At the MN12-L level, AlNiLa (P-62m, No. 189) shows an average DOS within approximately ±0.2 eV of the Fermi level of 0.710 states/eV per atom.
According to vdW-DF, the IrRuMnNb (110) surface (F-43m, No. 216) (6.5 Å thick film) has an average DOS within approximately ±0.2 eV of the Fermi level of 0.770 states/eV per atom, a spin polarisation of the electronic states near the Fermi level of 26.23 % and a maximum spin magnetic moment on a single atom of 3.803 Bohr magnetons.
At the DFT-HSE06 level, PtZn2In (I-4m2) shows an average DOS within approximately ±0.2 eV of the Fermi level of 0.141 states/eV per atom.
At the v2-sregTM level, the (100) surface of ZrGaSe (P4/nmm) (9.1 Å film) shows an average DOS within approximately ±0.2 eV of the Fermi level of 0.642 states/eV per atom.
At the DFT-r2SCAN level, CdCu4Sc (F-43m, No. 216) shows an average DOS within approximately ±0.2 eV of the Fermi level of 0.476 states/eV per atom.
At the DFT (LDA) level, BiNiIn (F-43m, No. 216) (lattice parameters set to InNiSb values) shows an average DOS within approximately ±0.2 eV of the Fermi level of 0.363 states/eV per atom, a ⟨v_F⟩ of 8.321 10⁵ m/s and a maximum spin magnetic moment on a single atom of 0.000 Bohr magnetons.
At the AM05 level, IrCo3Sc2 (R-3m, No. 166) shows an average DOS within approximately ±0.2 eV of the Fermi level of 1.115 states/eV per atom.
According to rMS-RPBEl, SnGaFe (Pmmm, No. 47) (remark: not the ground state; doubtful) has an average DOS within approximately ±0.2 eV of the Fermi level of 0.733 states/eV per atom and a ⟨v_F⟩ of 4.185 10⁵ m/s.
According to DFT-PBEsol, Ni2B (I4/mcm, No. 140) (-1% (001) biaxial strain) has an average DOS within approximately ±0.2 eV of the Fermi level of 0.579 states/eV per atom, a total energy per atom referenced to zero strain of 2.657 meV atom⁻¹ and an average in-plane stress (tensile positive) of -5.221 GPa.
According to optB86b-vdW, Al3Sr2Ge (P-6m2, No. 187) has an average DOS within approximately ±0.2 eV of the Fermi level of 0.476 states/eV per atom.
When FeLaO3 (Pnma) is measured, the ordered moment is 4 μB (for Fe, 290 K, neutron powder diffraction). According to GAM, FeLaO3 (R-3c, No. 167) has an average DOS within approximately ±0.2 eV of the Fermi level of 0.241 states/eV per atom, a spin polarisation of the electronic states near the Fermi level of -19.21 % and a maximum spin magnetic moment on a single atom of 3.998 Bohr magnetons.
At the DFT-r2SCAN level, the (110) surface of PtGaGe (F-43m) (8.4 Å film) (remark: doubtful) shows an average DOS within approximately ±0.2 eV of the Fermi level of 0.499 states/eV per atom.
At the LAK level, V2SiAs2S2 (P-6m2, No. 187) shows an average DOS within approximately ±0.2 eV of the Fermi level of 0.605 states/eV per atom.
At the DFT-HSE06 level, SnPdY2 (Amm2, No. 38) shows an average DOS within approximately ±0.2 eV of the Fermi level of 0.427 states/eV per atom and a ⟨v_F⟩ of 4.214 10⁵ m/s.
At the vdW-DF3-opt1 level, Nb2CSe2 (R-3m, No. 166) shows an average DOS within approximately ±0.2 eV of the Fermi level of 0.228 states/eV per atom.
At the DFT-PBEsol level, Mg6Ir2Au (P-3m1) shows an average DOS within approximately ±0.2 eV of the Fermi level of 0.409 states/eV per atom, a Hill shear modulus of 20.61 GPa, a Young's modulus (Voigt–Reuss–Hill average) of 57.30 GPa, an elastic tensor component C11 of 167.8 GPa, an elastic tensor component C12 of 71.51 GPa and an elastic tensor component C13 of 35.74 GPa.